r2SCAN run on LiAcPd2Ge2 in P-3m1 finished: unscreened plasma frequency = 4.84 eV, Fermi velocity v_F (rms) = 6.68 ×10⁵ m/s, resistivity–mean free path product (ρλ) = 14.4 ×10⁻¹⁶ Ω m², min. plasma freq. = 4.27 eV, ω_p,max = 5.11 eV, ρλ product along the best axis = 12.7 ×10⁻¹⁶ Ω m²
LDA run on tetragonal Cu2CaGeSe4 in I-42m, (100) face, film thickness 6.1 Å (remark: doubtful: it includes the strain energy of another functional's geometry) finished: surface energy γ = 0.80 J/m^2
r2SCAN+U run on orthorhombic FeSm3O6 in Cmc2_1 finished: T_C (4f magnetic moments excluded) = 13 K, magnetic ordering temperature in the mean-field approximation with 4f moments omitted = 19 K, θ_CW without 4f moments = 19 K, magnon band width = 3.5 meV, spin wave stiffness D = 7.7 meV Å², exchange stiffness constant = 0.11 pJ/m
PBEsol run on tetragonal SrTiO3 (strontium titanate) in I4/m finished: orientationally averaged effective hole mass (harmonic average) = 2.224 m₀
r2SCAN run on monoclinic GaCdCuS3 in Cm finished: computed E_gap = 0.57 eV
r2SCAN run on orthorhombic VO2F (vanadium dioxyfluoride) in P2_12_12_1 finished: computed E_gap = 2.41 eV
r2SCAN+rVV10 run on CdZnTe2 (100) [zincblende (110)]/CdTe (110) junction finished: reversible work per unit area to separate the interface into two free surfaces = 0.78 J/m^2, minimum distance across the interface = 2.65 Å, interface dipole = 0.09 eV
r2SCAN+rVV10 run on SrSe (100)/BeS (100) junction finished: work per unit area to separate the interface into two free surfaces = 0.78 J/m^2, minimum interfacial distance = 2.20 Å, interface dipole = -1.13 eV
LAK run on hexagonal TaC (tantalum carbide) in P6_3/mmc, starting model isostructural with NiAs finished: atomic volume = 12.0 A^3/atom; vs lab value: TaC (Fm-3m): volume = 11.04 Å³/atom (diffraction)
r2SCAN with spin–orbit coupling run on tetragonal BiFeAs2O8 in I-4m2 finished: anisotropy constant K = 0.044 MJ/m³, MAE = 0.042 meV per magnetic atom
r2SCAN run on cubic MnTi in Pm-3m finished: ΔH_f = -0.12 eV/atom
r2SCAN run on tetragonal Bi2LaLi in P4/nmm finished: incompressibility = 44 GPa